DFT results

* Mg4PtSn in C2/c: DFT-r2SCAN mean Bader basin volume (Mg) 8.6 Å³, mean Bader basin volume (Pt) 40.8 Å³, mean Bader basin volume (Sn) 56.2 Å³
* Sc3Ni2Ga7 in Cmmm: DFT-r2SCAN unscreened plasma energy of free electrons 4.26 eV, least unscreened plasma energy over polarisations 2.81 eV, lowest plasmon 14.51 eV, plasmonic quality −ε1/ε2 at 633 nm 0.13, sunlight absorbed by an opaque piece 41 %, daylight through a 10 nm film 27 %
* cubic CoSi2(111)/rhombohedral Bi2GeTe4(0001) junction: r²SCAN+rVV10 shortest distance across 2.68 Å, interface dipole 0.794 eV
* FeNi2ZnC in P4/mmm: DFT-r2SCAN plasma frequency 2.67 eV, rms Fermi velocity 2.97 ×10⁵ m/s, resistivity times mean free path 21.3 ×10⁻¹⁶ Ω m², lowest plasma frequency 2.28 eV, highest plasma frequency 3.33 eV, resistivity times mean free path along best axis 13.7 ×10⁻¹⁶ Ω m²
* Ta3WCN2 in Imm2: PET-OMAD-S (machine-learned potential) formation energy -0.78 eV per atom
* YBi12O20(100) surface in I23, terminated by 2 O, with 2 Bi beneath: DFT-r2SCAN work function 5.07 eV
* V2CoPd in P4/mmm: DFT-r2SCAN formation energy -0.15 eV per atom
* Rh8Sn(001) surface in I4/mmm, thickness t = 3.8 Å: r²SCAN+D3(BJ) density of states within about 0.2 eV of the Fermi level 1.840 states/eV per atom
* La6RuRh in R-3: DFT-r2SCAN interband ε2 (0.5 eV) 63, interband ε2 (0.75 eV) 37, interband ε2 (1 eV) 41, interband ε2 (1.25 eV) 33, interband ε2 (1.5 eV) 26, interband ε2 (2 eV) 18
* ScHfIr2(100) surface in I4/mmm, thickness t = 4.4 Å: r²SCAN+D3(BJ) (remark: doubtful: it includes the strain energy of another functional's geometry) surface energy 2.19 J/m²
* Rh(110)/ML MoTe2 junction: r²SCAN+rVV10 with HSE06 band edges (remark: this method failed a lab check: a barrier's change between two contacts, against spectra) electron barrier 0.758 eV, hole barrier 0.618 eV
* VO3 in C2/m: r²SCAN+rVV10 elastic constant (C46) -1.8 GPa
* SrCuScS3 in P21/m: DFT-r2SCAN electron effective mass 0.64 electron masses
* GeNTe in Cm: DFT-HSE06 calculated band gap 1.59 eV
* CuClF2 in P-1: r²SCAN+rVV10 energy above hull 92 meV/atom, cohesive energy 3.16 eV/atom, density 3.51 g/cm³
* Tl2Cu2SnS4 in Ibam: r²SCAN+rVV10 magnetic moment 0.00 μB per atom
* GeSb in C2/m: r²SCAN+rVV10 energy above hull 53 meV/atom, cohesive energy 3.38 eV/atom, density 5.73 g/cm³, formation energy with spin-orbit coupling 0.055 eV/atom
* AgNiTe4 in P2/m: r²SCAN+rVV10 interband ε2 (0.5 eV) 94, interband ε2 (0.75 eV) 74, interband ε2 (1 eV) 45, interband ε2 (1.25 eV) 35, interband ε2 (1.5 eV) 35, interband ε2 (2 eV) 19
* In2Te3 in I4_1md, Sb incorporated on the Te sublattice, 8b position, fractional coordinates 0, 0.24, 0.23: r²SCAN+rVV10 with HSE06 band edges transition level above valence band (+1/0) 0.37 eV, transition level below conduction band (+1/0) 1.55 eV, transition level above valence band (0/-1) 0.58 eV, transition level below conduction band (0/-1) 1.33 eV
* Ba4Ga2O7 in P2_1/c, Ga vacancy defect, reduced coordinates (0.07, 0.07, 0.2), position 4e: r²SCAN with HSE06 band edges transition level above valence band (0/-1) 1.61 eV, transition level below conduction band (0/-1) 3.43 eV, transition level above valence band (-1/-3) 2.33 eV, transition level below conduction band (-1/-3) 2.72 eV
* Ba3CoRu2O9 in P-3m1, at 600 K: r²SCAN+U lattice thermal conductivity 3.3 W/(m K), isotopically pure lattice thermal conductivity 3.3 W/(m K), lattice thermal conductivity in 100 nm grains 2.7 W/(m K), lattice thermal diffusivity 1.1 mm²/s, isochoric heat capacity 3.00 MJ/(m³ K), heat capacity weighted anharmonic linewidth percent of frequency 3.8
* Ag2HgSnTe3S in Cm, Sn vacancy defect: r²SCAN+rVV10 with HSE06 band edges transition level above valence band (+2/+1) 0.32 eV, transition level below conduction band (+2/+1) 0.24 eV, transition level above valence band (+1/0) 0.32 eV, transition level below conduction band (+1/0) 0.23 eV
* Na3Sr2TaO6 in C2/m, at 300 K: DFT-r2SCAN lattice thermal conductivity (a) 5.7 W/(m K), lattice thermal conductivity (b) 4.7 W/(m K), lattice thermal conductivity (c) 3.9 W/(m K)
* hexagonal YInO3 in P6_3cm: DFT-r2SCAN volume 14.0 Å³ per atom; vs expt.: volume = 13.86 Å³/atom (diffraction)
* MgPb2S2Se in I4/mmm: DFT-PBEsol calculated band gap 0.89 eV
* AcSc7In8F48 in R-3: r²SCAN0 formation energy -3.65 eV per atom
* Hf2Ti3As2 in C2/m: DFT-r2SCAN magnetic moment 0.00 μB per atom
* Sc2Te3 in C2/c: r²SCAN+rVV10 formation energy -1.40 eV per atom
* GaAl6BN8 in F-43m, neutral Al vacancy defect, supercell size: 32 atoms: DFT-PBEsol (remark: doubtful: the moment doesn't fit the electron count, so bands are partly filled on this k-mesh) net spin moment of the cell 0.776 μB, largest spin moment on one atom 0.323 μB
* Ir3Si(112) surface in Cmcm: the study of adsorption in HSE06+D4 (starting from r²SCAN's structures) adsorption energy of H by HSE06+D4 -0.807 eV
* Co2CuSnGe in Pmma: DFT-r2SCAN states at the Fermi level per eV per atom of its element (Co 3d) 0.72, states at the Fermi level per eV per atom of its element (Cu 3d) 0.096, states at the Fermi level per eV per atom of its element (Sn 5s) 0.032, states at the Fermi level per eV per atom of its element (Sn 5p) 0.20, states at the Fermi level per eV per atom of its element (Ge 4s) 0.024, states at the Fermi level per eV per atom of its element (Ge 4p) 0.30
* AgCu3(110) surface in P4/mmm, thickness t = 5.7 Å: MACE-MPA-0 (machine-learned potential) surface energy 1.11 J/m²